Computed values

Q: What does r2SCAN give for YbRhB4 (Pbam)?
A: The per-atom electron population of the occupied Yb(5d) states is 1.9, the ytterbium 5d band centre (filled states only, Fermi level at zero) is -5.26 eV, the per-atom electron population of the occupied Yb(4f) states is 13.6, the ytterbium 4f band centre (filled states only, Fermi level at zero) is -0.43 eV, the per-atom electron population of the occupied Rh(4d) states is 7.9 and the rhodium 4d band centre (filled states only, Fermi level at zero) is -3.88 eV.

When InGaP2 (alloy, F-43m) is measured, the band gap is 1.9 eV (295 K).
Task: estimate the EV93 result for InGaP2 (P3m1).
Answer: calculated minimum direct band gap 1.127 eV

Task: estimate the r2SCAN result for the (20-21) surface of RbNi2In9 (P6/mmm) (remark: on (20−21), nearest to Ni).
Answer: r2SCAN H2(g) dissociative chemisorption barrier 0.093 eV

Task: estimate the r2SCAN result for HoIrSi3 (I4mm).
Answer: intermediate-to-maximum principal plasma frequency ratio 1, solar absorptance of a flat surface 44 %, T_vis (daylight, 200 nm thick film) 0.00 %, −ε′/ε″ (555 nm) 0.00, power reflection coefficient at 555 nm 54 % and reflectance contrast between polarisations at 555 nm 15 points

Q: What does r²SCAN with HSE06 band edges give for a Nb vacancy in BaAlNbO5 (C2/c) (remark: further charges may be stable)?
A: The (5−/3−) CTL above the VBM is 2.99 eV and the (5−/3−) CTL below the CBM is 1.49 eV.

Q: What does r²SCAN+U give for RbFePaO5 (C2/c)?
A: The calculated bandgap is 0.50 eV.

Task: estimate the r²SCAN+rVV10 with HSE06 band edges result for rhombohedral RbLuS2 (0001) on orthorhombic Ta3N5 (001).
Answer: ΔEv (film relative to the substrate) 1.95 eV and ΔEc (film relative to the substrate) 2.95 eV

Task: estimate the r²SCAN+rVV10 result for CsGd2Ag3Se5 (Cmcm) (temperature: 300 K).
Answer: lattice thermal conductivity along the a axis within a single 100 nm grain 1.0 W/m·K, lattice thermal conductivity along the b axis within a single 100 nm grain 0.53 W/m·K and single-grain lattice thermal conductivity κl (c axis, 100 nm grain) 0.68 W/m·K